| crystal | symmetry | system | experimental value | functional | remark | result |
|---|---|---|---|---|---|---|
| orthorhombic Sc₂S₃(001) on a spinel MgSc₂S₄(110) substrate | - | - | - | r2SCAN+rVV10 with HSE06 band edges | - | barrier height for holes going from Sc₂S₃ to MgSc₂S₄ 0.745 eV; barrier height for electrons going from MgSc₂S₄ to Sc₂S₃ 0.0684 eV |
| Fe₅Zn₃ | Cmmm | (010) surface | - | DFT-r2SCAN | - | surface formation energy 1.92 J/m² |
| IrPt7 | Fm-3m | - | - | DFT-r2SCAN | - | density 21.35 g/cm³; formation energy with respect to competing phases 48 meV atom⁻¹; cohesive energy (E_coh) 5.79 eV/atom; density of states at the Fermi level 1.80 per eV per atom |
| rutile NiF2 | P42/mnm | - | volume 11.11 Å³/atom (diffraction) | r2SCAN+U | - | volume 11.1 A^3/atom |
| Sr₂ZrGeS₅ | Cmc2₁ | - | - | r2SCAN shifted to the HSE06 gap | - | refractive index along the a axis at 589 nm 3.15; nb(589 nm) 3.68; refractive index along the c axis at 589 nm 3.06 |
| hafnium-silicon-nitrogen-oxygen glass (18.2 at.% Hf, 18.2 at.% Si, 18.2 at.% N and 45.5 at.% O) | - | F interstitial, averaged over sites | - | DFT-HSE06 | this method missed its lab check in oxides; a learned potential made the glass; only 3 of 6 sites gave a value | Et − EV, vertical transition 0 → -1 2.47 eV; vertical transition level (0 → -1), depth below the conduction band minimum 1.94 eV |
| In₃Sn₂Mo₂S₄ | R3̄m | - | - | r2SCAN+rVV10 | - | shear modulus G 28 GPa; E-modulus 73 GPa |
| C₇H₇ClO₄ | P1̄ | - | - | r2SCAN+rVV10 shifted to the HSE06 gap | - | n∞ 1.77; high-frequency dielectric constant 3.12; index of refraction at 589 nm 1.82; optical anisotropy Δn in the long-wavelength limit 0.449; birefringence value (Δn) at λ = 589 nm 0.502; Abbe number 19 |
| AgBS₂ | P2₁ | - | - | DFT-r2SCAN | - | stiffness coefficient c11 40.8 GPa; stiffness coefficient c12 26.9 GPa; stiffness coefficient c13 29.7 GPa; stiffness coefficient c22 33.7 GPa; stiffness coefficient c23 28.5 GPa; stiffness coefficient c33 111 GPa |
| RhPd3Pt8 | P1 | - | - | DFT-r2SCAN | - | mean Bader basin volume V_Bader of Rh 13.7 Å3; mean Bader basin volume V_Bader of Pd 13.8 Å3; mean Bader basin volume V_Bader of Pt 15.8 Å3 |
| Mg₂IrAg | Fm3̄m | - | - | DFT-r2SCAN | - | free-carrier plasma frequency 6.39 eV; root-mean-square Fermi velocity 8.65 ×10⁵ m/s; product of electrical resistivity ρ and carrier mean free path λ 11.0 ×10⁻¹⁶ Ω m² |
| YFe₃Al₉ | C2/m | - | - | DFT-r2SCAN | - | saturation magnetization 0.28 T; spin polarization at EF -21 % |